When In2Sc4N (#139) is calculated with LDA (remark: doubtful: it includes the strain energy of another functional's geometry), the ΔH_f is -0.95 eV atom⁻¹.
We ran PET-OMat-S (machine-learned potential) on InNi5 (#65) and found that its ΔH_f is -0.02 eV atom⁻¹.
We ran r2SCAN+rVV10 on CrGaGeS5 (#1) and found that its ΔH_f is -0.72 eV atom⁻¹.
When PdZnY2O6 (#14) is calculated with r²SCAN, the ΔH_f is -2.45 eV atom⁻¹.
We ran PBEsol on AgMgRbTe2 (#119) and found that its ΔH_f is -0.75 eV atom⁻¹.
We ran r²SCAN on InMgDy (#189) and found that its ΔH_f is -0.51 eV atom⁻¹.
When YFClI (R3m) is calculated with rVV10, the ΔH_f is -2.86 eV atom⁻¹.
When AlNi14Ti (#123) is calculated with r²SCAN, the ΔH_f is -0.19 eV atom⁻¹.
We ran r²SCAN on Ru4Y5Si14 (#14) and found that its ΔH_f is -0.72 eV atom⁻¹.
When CrMnTeO6 (#15) is calculated with r2SCAN+U, the ΔH_f is -1.71 eV atom⁻¹.
As measured, SrPbO3 (Pnma) has a formation enthalpy of -949.4 kJ/mol (powder, 298.15 K, isoperibol solution calorimetry in 6M HCl). We ran HSE06 on SrPbO3 (C2/m) and found that its ΔH_f is -1.65 eV atom⁻¹.
We ran PET-OMat-S (machine-learned potential) on ordered Ta0.5Nb1.5CSb (#156) and found that its ΔH_f is -0.41 eV atom⁻¹.